{"compound": "Ca2SiSe4", "space_group": "Pnma", "method": "a hybrid's calculation of manganese's light (HSE06 ΔSCF on r2SCAN+U's structure, scaled to measurement)", "remark": "relaxed in a higher quartet, so perhaps too high", "energy of Mn²⁺'s emission [eV]": 1.687}
{"compound": "Li₂Cu₂Mg₂PH₄Cl₉", "space_group": "P1, no. 1", "method": "a hybrid's calculation of manganese's light (HSE06 ΔSCF on r2SCAN+U's structure, scaled to measurement)", "energy of Mn²⁺'s emission [eV]": 1.96}
{"compound": "Mg₃V₂O₈", "space_group": "R3̄m, no. 166", "method": "a hybrid's calculation of manganese's light (HSE06 ΔSCF on r2SCAN+U's structure, scaled to measurement)", "energy of Mn²⁺'s emission [eV]": 1.56}
{"compound": "CaTe₂O₅", "space_group": "P2₁/c, no. 14", "method": "a hybrid's calculation of manganese's light (HSE06 ΔSCF on r2SCAN+U's structure, scaled to measurement)", "energy of Mn²⁺'s emission [eV]": 2.032}